Calculated properties

| formula | symmetry | case | theory | remark | result | experiment |
|---|---|---|---|---|---|---|
| R-3m CdCN2(11-20) on F-43m YNiBi(110) | - | - | r2SCAN+rVV10 with HSE06 band edges | - | hole barrier from CdCN$_{2}$ into YNiBi -2.17 eV; electron barrier from YNiBi into CdCN$_{2}$ 1.21 eV | - |
| HgTe (mercury(II) telluride) | #62 | - | r2SCAN+rVV10 | - | modulus of elasticity in shear 9.1 GPa; Young's modulus of elasticity 24.0 GPa; Poisson coefficient 0.32; crystal density 8.27 g/cc; bulk modulus of elasticity 20.2 GPa; universal anisotropy index (5G_V/G$_{R}$ + K$_{V}$/K$_{R}$ − 6) 2.1 | HgTe (F-43m): shear modulus = 14.7 GPa, Young's modulus = 39.4 GPa (290 K, Hill average from single-crystal stiffnesses), Poisson's ratio = 0.35 (290 K, Hill average from single-crystal stiffnesses), bulk modulus = 45.5 GPa; HgTe (coloradoite, F-43m): density = 8.07 g/cm³ (natural mineral, specific gravity) |
| Sr$_{2}$InAlS$_{5}$ | #36 | - | r²SCAN | - | B/G 2.49; P-wave velocity V$_{P}$ 4.55 km s⁻¹; transverse elastic wave velocity v$_{t}$ 2.33 km s⁻¹; average sound velocity 2.61 km s⁻¹; θ$_{D}$ 272 K; κ$_{ph}$,min 0.63 W m-1 K-1 | - |
| anatase TiO2 | I41/amd | F on O's site next to F on O's site | r²SCAN | - | E$_{rel}$ (lowest found at r = 3.73 Å, q = +2, zero at the nearest pair) -0.03 eV; E$_{rel}$ (lowest found at r = 3.78 Å, q = +2, zero at the nearest pair) -0.03 eV; E$_{rel}$ (lowest found at r = 3.97 Å, q = +2, zero at the nearest pair) 0.31 eV; E$_{rel}$ (lowest found at r = 4.51 Å, q = +2, zero at the nearest pair) -0.03 eV | - |
| HoAsO$_{4}$ (holmium(III) arsenate) | #141 | at 600 K | r²SCAN | - | cubic anharmonic force as a percentage of the harmonic force at classical thermal displacements 20; four-phonon scattering as a percentage of all scattering of heat-carrying phonons 9; percentage of κ$_{lat}$ carried by phonon coherences 8 | - |
| CaPd4ZnAl2 | R-3m | - | r²SCAN | - | principal component of the electric field gradient at the calcium site -2.16 ×10²¹ V/m²; asymmetry parameter η of the Ca EFG tensor 0.00; Ca NQCC (absolute value) 2.14 MHz; max. NQR freq. (Ca) 0.458 MHz; principal component of the electric field gradient at the zinc site -1.36 ×10²¹ V/m²; asymmetry parameter η of the Zn EFG tensor 0.00 | - |
| PdCrGeO$_{6}$ | #102 | - | r²SCAN | - | formation energy from the elements -1.46 eV/atom | - |
| Ca2Ni4GeSb3 | P-4m2 | - | r²SCAN | - | Ge NQCC (absolute value) 47.0 MHz; max. NQR freq. (Ge) 7.83 MHz | - |
| Ba2Mn(PO4)2 | P21/c | - | r2SCAN+U | - | Néel temperature 4.9 K; magnetic transition temperature (MFA) 10 K; Weiss temperature -13 K; bandwidth of the spin-wave dispersion 1.2 meV; maximum magnon velocity 0.74 km s⁻¹; minimum spin-wave velocity 0.25 km s⁻¹ | - |
| KBaBi | #194 | - | r2SCAN+rVV10 | - | principal component of the electric field gradient at the potassium site 1.41 ×10²¹ V/m²; asymmetry parameter η of the K EFG tensor 0.00; K NQCC (absolute value) 2.06 MHz; max. NQR freq. (K) 1.03 MHz; principal component of the electric field gradient at the barium site -3.92 ×10²¹ V/m²; asymmetry parameter η of the Ba EFG tensor 0.00 | - |
| Ti3Co3Ga | Cmcm | - | r2SCAN with the coupling to phonons | - | electronic heat capacity coefficient γ$_{el}$ (r2SCAN functional) 15.09 mJ/(mol K²) | - |
| Ba$_{2}$Sr$_{8}$Ir | #12 | - | r²SCAN | - | closest Sr–Ir contact distance 2.94 angstrom; closest Ba–Ir contact distance 2.95 angstrom; nearest-neighbour spacing d(Sr–Sr) 4.16 angstrom | - |
| Eu$_{3}$(BO$_{3}$)$_{2}$ | #15 | at 300 K | r²SCAN | - | phonon thermal conductivity along the a axis 2.8 W m-1 K-1; κ$_{ph}$ ∥ b 2.9 W m-1 K-1; κ$_{lat}$ (c axis) 2.5 W m-1 K-1 | - |
| SrCuF$_{4}$ | #140 | - | r²SCAN | - | crystal density 4.45 g/cc; E$_{compound}$ − E$_{competing}$ phases -11 meV/atom; E$_{coh}$ per atom 4.59 eV/atom | - |
| RbMnNpBr$_{6}$ | #163 | - | r2SCAN+U | - | closest Mn–Br contact distance 2.72 angstrom; closest Np–Br contact distance 2.92 angstrom; closest Rb–Br contact distance 3.45 angstrom | - |
| Cs$_{3}$RbPu$_{2}$Br$_{9}$ | #12 | - | r2SCAN+rVV10 | - | N(E$_{F}$) including spin-orbit coupling 0.66 per eV per atom | - |
| TaNiB$_{2}$(001) | #62 | B termination above Ta | r²SCAN | - | half the trace of the surface stress tensor (tensile positive) 3.7 N/m | - |
| Ba2N | R-3m | - | r2SCAN+rVV10 | - | principal component of the electric field gradient at the barium site -7.98 ×10²¹ V/m²; asymmetry parameter η of the Ba EFG tensor 0.00; Ba NQCC (absolute value) 45.6 MHz; max. NQR freq. (Ba) 22.8 MHz; principal component of the electric field gradient at the nitrogen site 0.39 ×10²¹ V/m²; asymmetry parameter η of the N EFG tensor 0.00 | - |
| ZrZn$_{11}$Al | #12 | - | r²SCAN | metallic, and in good metals electrons carry most of the heat | B/G 1.66; P-wave velocity V$_{P}$ 5.11 km s⁻¹; transverse elastic wave velocity v$_{t}$ 2.96 km s⁻¹; average sound velocity 3.28 km s⁻¹; θ$_{D}$ 398 K; κ$_{ph}$,min 1.0 W m-1 K-1 | - |
| Zr$_{2}$CoAs | #11 | - | r²SCAN | - | average net Bader charge per Zr atom 1.47 e; average net Bader charge per Co atom -1.39 e; average net Bader charge per As atom -1.54 e | - |
| LaNiRu | Imma | - | r²SCAN | - | B$_{0}$ 128 GPa | - |
| cubic antiperovskite Ca3GeO | Pm-3m | O on Ge's site | r2SCAN with HSE06 band edges | further charges may be stable | zero-phonon transition energy for electron capture by the q = +1 defect 0.25 eV; relaxation energy for electron capture in charge state +1 0.24 eV; mean phonon energy of the q → q − 1 electron-capture transition with q = +1 34 meV; Huang–Rhys factor (lower bound) for electron capture in the +1 charge state 7.1; classical electron capture barrier for charge state +1 0.00 eV | - |
| orthorhombic YFeO3 | Pnma | neutral Y vacancy, Y-rich | r2SCAN+U | - | ΔM$_{tot}$ 1 μB | - |
| Ba$_{2}$PdAg$_{3}$Bi$_{4}$ | #115 | - | r2SCAN+rVV10 | - | real part ε$_{1}$ of the complex permittivity for 633 nm light 4.6; imaginary part of the dielectric function at 633 nm 11 | - |
| HfZr3VN5 | I4mm | (110) surface, 4.5 Å film | MACE-MPA-0 (machine-learned potential) | not the ground state | surface energy σ 1.28 J m⁻² | - |
| Y3In3Se2S4 | P1 | - | PET-OMat-S (machine-learned potential) | doubtful: the cells may differ in a second way, such as a distortion that only some of them made, so their differences needn't come from the stated change | B$_{0}$ 19 GPa | - |
| LaY$_{3}$O$_{6}$ | #206 | - | r2SCAN+rVV10 | - | crystal density 5.33 g/cc; E$_{compound}$ − E$_{competing}$ phases 30 meV/atom; E$_{coh}$ per atom 7.28 eV/atom | - |
| Mg4RhPtSn2 | P-6m2 | - | r²SCAN | - | mean imaginary dielectric constant ε₂ due to interband transitions at wavelengths of 800 to 2500 nm 18 | - |
| Sb3AsTe6 | P21/m | - | r2SCAN+rVV10 | - | electron band mass 0.18 m₀ | - |
| K$_{5}$Ti$_{3}$F$_{14}$ | #128 | - | r2SCAN+U | - | number of electrons in occupied 3p states per K atom 6.0; potassium 3p band centre (filled states only, valence band top at zero) -13.61 eV; number of electrons in occupied 3d states per Ti atom 1.9; titanium 3d band centre (filled states only, valence band top at zero) -3.68 eV; number of electrons in occupied 2p states per F atom 5.7; fluorine 2p band centre (filled states only, valence band top at zero) -5.62 eV | - |
| La(CN2)F | Cmcm | - | HSE06 | - | volume 13.2 Å³/atom | - |
| TlV$_{5}$S$_{8}$ | #8 | - | r²SCAN | - | closest V–S contact distance 2.29 angstrom; closest Tl–S contact distance 3.23 angstrom | - |